First-principles data

Formula  Symmetry  System  Theory  Remark  Result  experiment
ZrGeO4  I41/a  -  PET-OMAD-S (machine-learned potential)  -  volume 10.4 Å³/atom  volume 10.41 Å³/atom (diffraction)
PtMnNi₂O₈  P2/m, #10  at a temperature of 600 K  r2SCAN+U  -  median speed (heat carriers along the worst direction) 2.0 km/s; median lifetime (heat carriers along the worst direction) 4.3 ps  -
AlGa₄Mg₂Sr  R-3m, #166  -  r²SCAN  -  mean Bader basin volume (Sr) 21.2 Å³; mean Bader basin volume (Mg) 7.9 Å³; mean Bader basin volume (Ga) 29.8 Å³; mean Bader basin volume (Al) 15.2 Å³  -
C₁₄H₁₆N₁₄Zn  C2/m, #12  positive charge carriers (holes)  HSE06 + SOC  The holes are so heavy that they may hop rather than move in bands, which the calculation assumes  Seebeck coefficient at 900 K (doping 1e+18 per cm³) 785 μV/K; Seebeck coefficient at 900 K (doping 1e+19 per cm³) 587 μV/K; Seebeck coefficient at 900 K (doping 1e+20 per cm³) 388 μV/K; Seebeck coefficient at 900 K (doping 1e+21 per cm³) 186 μV/K  -